DFT results

crystal  symmetry  case  theory  remark  result  measured
intermetallic MgAu₂In₂  Pmmn  -  r2SCAN  -  bulk modulus 80 GPa  -
Sc2Cu2In  P4/mbm  -  r2SCAN  metallic, and in good metals electrons carry most of the heat  bulk over shear modulus 1.89; longitudinal sound speed 5.09 km/s; transverse sound speed 2.84 km/s; mean sound speed 3.16 km/s; Debye temperature 360 K; minimum lattice thermal conductivity 0.88 W/(m K)  -
CsH2BrF8  C2/m  -  r2SCAN  -  field gradient Vzz (Cs) 6.79 ×10²¹ V/m²; field gradient's asymmetry (Cs) 0.73; quadrupole coupling size (Cs) 0.563 MHz; highest NQR line (Cs) 0.114 MHz; field gradient Vzz (H) 3.59 ×10²¹ V/m²; field gradient's asymmetry (H) 0.00  -
CsKUSe4  Cmcm  -  r2SCAN+rVV10  -  field gradient Vzz (Cs) 0.77 ×10²¹ V/m²; field gradient's asymmetry (Cs) 0.88; quadrupole coupling size (Cs) 0.064 MHz; highest NQR line (Cs) 0.013 MHz; field gradient Vzz (K) -0.154 ×10²¹ V/m²; field gradient's asymmetry (K) 0.69  -
Dy₆TeO₁₂  R-3  -  r2SCAN  -  density 8.37 g/cm³  -
Hf₂N₂S  P6₃/mmc  -  r2SCAN  -  rms displacement along one axis at 298 K (Hf) 0.056 Å; rms displacement along one axis at 298 K (N) 0.065 Å; rms displacement along one axis at 298 K (S) 0.068 Å  -
AlTi₄C₂S  P-6m2  -  MACE-MPA-0 (machine-learned potential)  without LO-TO splitting  top optical phonon 526 cm-1  -
cubic Mg₂Sn (110) on top of cubic Si (110)  -  -  r2SCAN+rVV10  -  work of separation 1.53 J/m²; shortest distance across 2.59 Å; interface dipole -1.13 eV  -
intermetallic Ca₂AgZn₃Sn₄  P-4m2  -  r2SCAN  -  colour CIELAB (L*) 78; colour CIELAB (a*) 0.00; colour CIELAB (b*) -6; colour CIELAB (C*) 6  -
monoclinic HfO2  P21/c  vacancy of O next to a vacancy of O  HSE06  at or just beyond a band edge in HSE06  transition level above valence band (-3/-4) 5.92 eV; transition level below conduction band (-3/-4) -0.24 eV  -
intermetallic LaPt₃  Pm-3m  -  HISS  -  volume 18.5 Å³/atom  volume = 16.91 Å³/atom (diffraction)
La₅Zr₃N₈ (lanthanum zirconium nitride)  R-3m  -  r2SCAN  -  interband ε2 (3 eV) 4.3; interband ε2 (5 eV) 5.3  -
ScBr2I  C2/m  sheet, 1 layer  r2SCAN+D3(BJ)  -  surface electron affinity 4.10 eV  -
CdBa₂SbO₆  Fm-3m  -  r2SCAN  -  volume 14.9 Å³/atom  -
CePtSi (cerium platinum silicide)  I4₁md  -  r2SCAN  -  volume 20.7 Å³/atom  -
intermetallic Fe₄RhIr  C2/m  -  r2SCAN  -  states at the Fermi level 0.50 per eV per atom  -
AcAmZr₂O₇ (actinium americium zirconium oxide)  Imma  -  r2SCAN  -  site moments (Am) 5.37 μB  -
ZrF₄ (zirconium fluoride)  I4/mmm  (213)-oriented surface  r2SCAN+rVV10  -  surface ionization energy 10.04 eV  -
intermetallic Hf₄Fe₃Zn  P4/mmm  -  r2SCAN  metallic, and in good metals electrons carry most of the heat  bulk over shear modulus 1.99; longitudinal sound speed 4.35 km/s; transverse sound speed 2.38 km/s; mean sound speed 2.66 km/s; Debye temperature 313 K; minimum lattice thermal conductivity 0.79 W/(m K)  -
C14 Os₂Sc  -  -  revPBE+D3  -  volume 16.2 Å³/atom  -
InAs (100) contacted by Nb  -  -  r2SCAN  -  interface energy -0.10 J/m²  -
tetragonal FePt (100) on top of rhombohedral Sb₂TeSe₂ (0001)  -  -  r2SCAN+rVV10  -  shortest distance across 2.67 Å  -
In3AlAs2P2  P3m1  -  PET-OMat-S (machine-learned potential)  -  lowest optical phonon at the zone centre (negative if imaginary) 40.94 cm⁻¹  -
Ba2BiAlTe5  Cmc21  -  r2SCAN shifted to the HSE06 gap with spin–orbit coupling  -  refractive index at 589 nm (along a) 3.51; refractive index at 589 nm (along b) 3.55; refractive index at 589 nm (along c) 3.65  -